- CaNi12B6 (R-3m, hexagonal axes, 57 atoms per cell, diffraction): unit cell volume (experimental) 582 Å³
- Tl2Mo6Te6 (Tl2Mo6Se6 type, P63/m, Z = 1, single crystal, X-ray diffraction): unit cell volume (experimental) 353 Å³
- C6H18O7N4S2 (P-1, 74 atoms per cell, diffraction): unit cell volume (experimental) 649 Å³
- Mg2CoH5 (Mg2CoH5 type, P4/nmm, 16 atoms per cell): unit cell volume (experimental) 131 Å³
- C6H5AsN2S2 (P-1, Z = 2, 93 K, diffraction): unit cell volume (experimental) 414 Å³
- ZnO (P63mc, 4 atoms per cell, 293 K, diffraction): unit cell volume (experimental) 48 Å³
- KSmGeSe4 (P21, 14 atoms per cell, 298 K, diffraction): unit cell volume (experimental) 403 Å³
- Pd3Fe (L1_2 (AuCu3 type), Pm-3m, 4 atoms per cell): unit cell volume (experimental) 57 Å³
- H7C6SClO4 (P212121, Z = 4, 100 K, diffraction): unit cell volume (experimental) 807 Å³
- As2Pb8O13 (C2/m, Z = 4, diffraction): unit cell volume (experimental) 1630 Å³
- FeHgSb2H18C6S5N4 (P-1, Z = 2, 296 K, diffraction): unit cell volume (experimental) 877 Å³
- Zn2P2H12O11 (P-1, 54 atoms per cell, diffraction): unit cell volume (experimental) 547 Å³